Computed values

formula & symmetry & system & method & remark & result & lab value \\
\hline
α-BaZn2As2 & - & with r2SCAN cell and atomic positions & QSGW with the vertex & - & calculated band gap 1.09 eV & BaZn2As2 (tetragonal ThCr2Si2-type (beta), I4/mmm): band gap = 0.23 eV (ceramic, four-probe dc conductivity) \\
La4NiPt3 & Pmm2 & - & r2SCAN & - & unscreened plasma energy of free electrons 4.92 eV; least unscreened plasma energy over polarisations 4.01 eV; lowest plasmon 11.35 eV; sunlight absorbed by an opaque piece 45 %; daylight through a 10 nm film 29 %; width of hyperbolic range 0.00 eV & - \\
Ir5Be3Si2 & P212121 & - & r2SCAN & - & volume 12.2 Å³ per atom & - \\
YCuSn & P6_3mc & - & r2SCAN & - & density 6.98 g/cm³; energy above competing phases 7 meV/atom; cohesive energy 4.42 eV/atom; states at Fermi level 0.12 per eV per atom & - \\
Sr2MgPt3Sn4 & P-4m2 & - & r2SCAN & - & interband ε2 (3 eV) 8.2; interband ε2 (5 eV) 6.4 & - \\
NiPTe & Pmn21 & - & r2SCAN & - & permittivity at 633 nm (ε1) 3.8; permittivity at 633 nm (ε2) 26 & - \\
Ta3Ru4Zn & P4/mmm & - & r2SCAN & - & elastic constant (C11) 420 GPa; elastic constant (C12) 161 GPa; elastic constant (C13) 194 GPa; elastic constant (C33) 403 GPa; elastic constant (C44) 125 GPa; elastic constant (C66) 83.3 GPa & - \\
iodosyl sulfate & C2/c & C dopant on an O site (C_O), at (0.02, 0.36, 0.15), Wyckoff 8f & r2SCAN+rVV10 with HSE06 band edges & further charges may be stable & zero phonon line (electron capture at charge 0) 1.54 eV; relaxation energy (electron capture at charge 0) 0.54 eV; mean phonon energy (electron capture at charge 0) 62 meV; lower bound on the Huang Rhys factor (electron capture at charge 0) 8.7; classical barrier to nonradiative capture (electron capture at charge 0) 0.46 eV; emission peak if radiative (electron capture at charge 0) 1.00 eV & - \\
CaNiGe2 & Cmcm & - & r2SCAN & - & density 5.56 g/cm³; energy above competing phases -12 meV/atom; cohesive energy 4.19 eV/atom; states at Fermi level 0.42 per eV per atom & - \\
Cs2CrVS4 & Fddd & - & r2SCAN+rVV10 & - & volume 29.6 Å³ per atom & - \\
CsTbSiS4 & P2_12_12_1 & - & r2SCAN+rVV10 & - & vibrational free energy (50 K) 40 meV/atom; vibrational free energy (100 K) 36 meV/atom; vibrational free energy (200 K) 17 meV/atom; vibrational free energy (298 K) -12 meV/atom; vibrational free energy (600 K) -141 meV/atom; vibrational free energy (1000 K) -370 meV/atom & - \\
Ca4InGa2 & R-3m & - & r2SCAN & - & resistivity times mean free path along worst axis 36.1 ×10⁻¹⁶ Ω m² & - \\
KEr2Cu3Se5 & Cmcm & - & r2SCAN & - & elastic constant (C11) 116 GPa; elastic constant (C12) 40.4 GPa; elastic constant (C13) 16.6 GPa; elastic constant (C22) 84.9 GPa; elastic constant (C23) 24.7 GPa; elastic constant (C33) 103 GPa & - \\
Ta3Nb & Cmcm & - & r2SCAN & - & energy of formation 0.00 eV per atom & - \\
Ba4BiSbO8 & Cmmm & - & r2SCAN & - & electrons per atom (filled shells, Sb 5s) 0.7; band centre from the valence band top (filled shells, Sb 5s) -8.89 eV; electrons per atom (filled shells, Sb 5p) 1.0; band centre from the valence band top (filled shells, Sb 5p) -5.53 eV; electrons per atom (filled shells, O 2p) 5.2; band centre from the valence band top (filled shells, O 2p) -2.97 eV & - \\
In4GaAs3Sb2 & R3m & +1.5% biaxial strain in the (11-20) plane & r2SCAN & - & lowest optical phonon at the zone centre (negative if imaginary) 28.08 cm⁻¹ & - \\